When Co4 Ni1 Pt5 in P4/mmm, #123 (at 1.5 GPa) is calculated with GGA-PBEsol, the reflectance R at λ = 589 nm is 70.88 %, the real refractive index (589 nm) is 2.760, the imaginary part of the refractive index at 589 nm is 4.876, the real refractive index (193 nm) is 1.280 and the imaginary part of the refractive index at 193 nm is 1.576.
We ran SCAN on C1 N1 Ti1 Zr1 in P4mm, #99 and found that its reflectance R at λ = 589 nm is 33.52 %, its real refractive index (589 nm) is 2.247, its imaginary part of the refractive index at 589 nm is 1.726, its real refractive index (193 nm) is 2.083 and its imaginary part of the refractive index at 193 nm is 1.931.
When Ca1 Nb1 O3 in R-3c, #167 is calculated with TASK, the reflectance R at λ = 589 nm is 51.07 %, the real refractive index (589 nm) is 0.309, the imaginary part of the refractive index at 589 nm is 0.902, the real refractive index (193 nm) is 2.428 and the imaginary part of the refractive index at 193 nm is 1.096.
We ran HSE06+BSE on ordered Sn0.5Si0.5O2 in Cmmm, #65 and found that its reflectance R at λ = 589 nm is 10.34 % and its real refractive index (589 nm) is 1.948.
We ran rev-vdW-DF2 on Mn1 Nb1 S4 in P2/m, #10 (on the lattice of NbWS4) and found that its reflectance R at λ = 589 nm is 32.21 %, its real refractive index (589 nm) is 2.981, its imaginary part of the refractive index at 589 nm is 1.319, its real refractive index (193 nm) is 1.500 and its imaginary part of the refractive index at 193 nm is 1.693.
We ran MS1 on In5 Rh1 Sc1 in P4/mmm, #123 and found that its reflectance R at λ = 589 nm is 58.91 %, its real refractive index (589 nm) is 3.148, its imaginary part of the refractive index at 589 nm is 3.666, its real refractive index (193 nm) is 0.877 and its imaginary part of the refractive index at 193 nm is 2.362.
We ran r²SCAN on tantalum diarsenide (TaAs2) in C2/m, #12 (+2.25% shear strain between [010] and [001]) and found that its reflectance R at λ = 589 nm is 47.16 %, its real refractive index (589 nm) is 4.681, its imaginary part of the refractive index at 589 nm is 1.778, its real refractive index (193 nm) is 1.791 and its imaginary part of the refractive index at 193 nm is 2.836.
We ran MS-B86bl on As1 Hf1 Sc1 in Pmm2, #25 and found that its reflectance R at λ = 589 nm is 46.87 %, its real refractive index (589 nm) is 2.933, its real refractive index (193 nm) is 1.762 and its imaginary part of the refractive index at 193 nm is 2.440.
When Co1 In5 Y1 in P4/mmm, #123 (+0.8% uniaxial strain along [001]) is calculated with GGA-PBEsol, the reflectance R at λ = 589 nm is 64.81 %, the real refractive index (589 nm) is 3.914, the imaginary part of the refractive index at 589 nm is 4.511, the real refractive index (193 nm) is 0.764 and the imaginary part of the refractive index at 193 nm is 2.276.
Measurements on unstrained CdSnAs2 (I-42d) find a refractive index of 3.7 (experimental value quoted from a compilation). We ran r²SCAN on chalcopyrite cadmium tin diarsenide in I-42d, #122 (+0.75% biaxial strain in the (110) plane) and found that its reflectance R at λ = 589 nm is 37.78 %, its real refractive index (589 nm) is 3.336, its imaginary part of the refractive index at 589 nm is 1.626, its real refractive index (193 nm) is 1.286 and its imaginary part of the refractive index at 193 nm is 2.233.
When Pb3 Pt4 Y2 Zn1 in P-4m2, #115 is calculated with mBEEF, the reflectance R at λ = 589 nm is 56.90 %, the real refractive index (589 nm) is 2.921, the imaginary part of the refractive index at 589 nm is 3.426, the real refractive index (193 nm) is 1.444 and the imaginary part of the refractive index at 193 nm is 2.062.
We ran HSE06+BSE on Sr2HfPtO6 in Fm-3m (at 2.5 GPa) and found that its reflectance R at λ = 589 nm is 15.26 % and its real refractive index (589 nm) is 2.282.